Simulation summary

We ran r2SCAN on the tungsten cobalt boride WCo3B2 (P6/mmm, No. 191) and found that its volume is 9 Å³/atom.
When Ag1 O6 Sb1 W1 (Ima2, No. 46) is calculated with r2SCAN, the volume is 15 Å³/atom.
Experimentally, SrCl2 (Fm-3m) has a volume of 28.23 Å³/atom (diffraction). We ran PET-OMat-S (machine-learned potential) on cubic SrCl2 and found that its volume is 29 Å³/atom.
As measured, Na3AlF6 (P21/c) has a volume of 11.79 Å³/atom (295 K, diffraction). When monoclinic Na3AlF6 is calculated with r²SCAN+rVV10, the volume is 11 Å³/atom.
We ran PET-MAD-S 1.6 (machine-learned potential) on ordered Sc0.5In0.5N (R3m, No. 160) (at 2.5 gigapascals) and found that its volume is 15 Å³/atom.
We ran PBEsol on δ-Al3Ni2 (P-3m1) and found that its volume is 13 Å³/atom.
Measurements on unstrained PtS (P42/mmc) find a volume of 18.36 Å³/atom (diffraction). When the platinum sulfide PtS (P4_2/mmc, No. 131) (uniaxial strain ε = -1.5% along [001]) is calculated with LDA, the volume is 18 Å³/atom.
We ran r2SCAN on Ga2 Ge1 Se1 (I-42d, No. 122) and found that its volume is 24 Å³/atom.
In experiments on BN (F-43m), the volume is 5.91 Å³/atom (diffraction). We ran PBE on zinc-blende BN and found that its volume is 6 Å³/atom.
When C1 N2 Ti1 V2 (P-6m2, No. 187) is calculated with SevenNet-0 (machine-learned potential), the volume is 9 Å³/atom.
When the nickel zinc phosphide Ni5ZnP (P4/mmm, No. 123) is calculated with r2SCAN, the volume is 11 Å³/atom.
When Mo1 O9 Po3 (R-3, No. 148) is calculated with r²SCAN+rVV10, the volume is 14 Å³/atom.
As measured, BaAl2Si2 (Pnma) has a volume of 23.17 Å³/atom (90 K, diffraction). When the barium aluminum silicide BaAl2Si2 (I4/mmm, No. 139) is calculated with PBEsol, the volume is 21 Å³/atom.
In the lab, Rb2SnCl6 (Fm-3m) at ambient pressure shows a volume of 28.94 Å³/atom (diffraction). When vacancy-ordered double perovskite Rb2SnCl6 (at 0.5 gigapascals) is calculated with PET-OMat-S (machine-learned potential), the volume is 30 Å³/atom.
Experimentally, Li2IrGa (Fm-3m) has a volume of 13.77 Å³/atom (diffraction). We ran r2SCAN on Li2IrGa (F-43m) and found that its volume is 13 Å³/atom.
We ran r2SCAN on the lithium rhenium nitride LiReN2 (R3m, No. 160) and found that its volume is 9 Å³/atom.
We ran BLYP+D3(BJ) on ordered Na0.5Li2.5Sb (P3m1, No. 156) and found that its volume is 19 Å³/atom.
We ran r²SCAN+rVV10 on H5 Mn1 N1 (C2/m, No. 12) and found that its volume is 10 Å³/atom.
When Li2PtIn intermetallic (F-43m, No. 216) is calculated with LDA, the volume is 15 Å³/atom.
When O3 Po1 Zn1 (R3c, No. 161) is calculated with r²SCAN+D4, the volume is 13 Å³/atom.
We ran PBE on In2AlPAs2 (Cm) and found that its volume is 26 Å³/atom.
In the lab, NaAuF4 (I4/mcm) shows a volume of 13.90 Å³/atom (diffraction). When NaAuF4 (P4/mcc) is calculated with r2SCAN, the volume is 14 Å³/atom.
When La8TiP (C2) is calculated with r2SCAN, the volume is 33 Å³/atom.
When ordered Mg0.5Zn0.5Se (P3m1, No. 156) is calculated with PBEsol, the volume is 24 Å³/atom.
Experimentally, BP (F-43m) at ambient pressure has a volume of 11.77 Å³/atom (diffraction). When zinc-blende BP (F-43m) (at 5 GPa) is calculated with PBEsol, the volume is 11 Å³/atom.
We ran r²SCAN+rVV10 on O5 Te1 Tl1 V1 (Cc, No. 9) and found that its volume is 15 Å³/atom.
We ran r2SCAN on Fe2IrPd intermetallic (I4/mmm, No. 139) and found that its volume is 14 Å³/atom.
Measurements on YOF (R-3m) at ambient pressure find a volume of 13.10 Å³/atom (diffraction). We ran PBE on rhombohedral YOF (at 10 gigapascals) and found that its volume is 13 Å³/atom.
In the lab, TiO2 (Pnma) shows a volume of 11.43 Å³/atom (diffraction). We ran r2SCAN on ramsdellite TiO2 (Pnma, No. 62) and found that its volume is 11 Å³/atom.
We ran r2SCAN on ordered Na0.2Li0.8F (C2/m, No. 12) and found that its volume is 9 Å³/atom.
When Ni4 P1 Si1 (P4/mmm, No. 123) is calculated with r2SCAN, the volume is 12 Å³/atom.
We ran PBE on C1 N2 Nb1 Ta2 (P-6m2, No. 187) and found that its volume is 11 Å³/atom.